1. hexagonal CaIr$_3$B$_2$ (space group P6/mmm, no. 191): r2SCAN volume 13.3 Å³ per atom
2. gamma-TiAl (space group P4/mmm, no. 123), pressurized to 6 GPa: r2SCAN volume 15.3 Å³ per atom
3. CsCl-type HfN: r2SCAN volume 11.0 Å³ per atom [observed: HfN (Fm-3m): volume = 11.53 Å³/atom (diffraction)]
4. cubic BaNdV$_2$O$_6$ (space group Fm$\bar{3}$m, no. 225): PBE volume 12.0 Å³ per atom
5. orthorhombic ZrRuP (space group Pnma, no. 62): r2SCAN volume 15.3 Å³ per atom
6. orthorhombic Cs$_2$PdIrO$_4$ (space group Amm2, no. 38): r2SCAN volume 24.5 Å³ per atom
7. monoclinic SiCH2Br2 (space group Cc, monoclinic): r2SCAN+rVV10 volume 20.4 Å³ per atom
8. cubic Ba$_4$PtS$_3$ (space group Pm$\bar{3}$m, no. 221): r2SCAN volume 33.0 Å³ per atom
9. quaternary Heusler MnCoNiSn (space group F-43m): PBE volume 13.8 Å³ per atom
10. orthorhombic SrSi (space group Cmcm, no. 63): PET-OMAD-S (machine-learned potential) volume 26.7 Å³ per atom [observed: volume = 27.64 Å³/atom (diffraction)]
11. cubic TlCl (space group P2$_1$3, no. 198): r2SCAN+rVV10 volume 29.9 Å³ per atom [observed: TlCl (Pm-3m): volume = 29.68 Å³/atom (diffraction)]
12. trigonal MnCu$_2$ (space group P$\bar{3}$m1, no. 164): MACE-MPA-0 (machine-learned potential) volume 12.5 Å³ per atom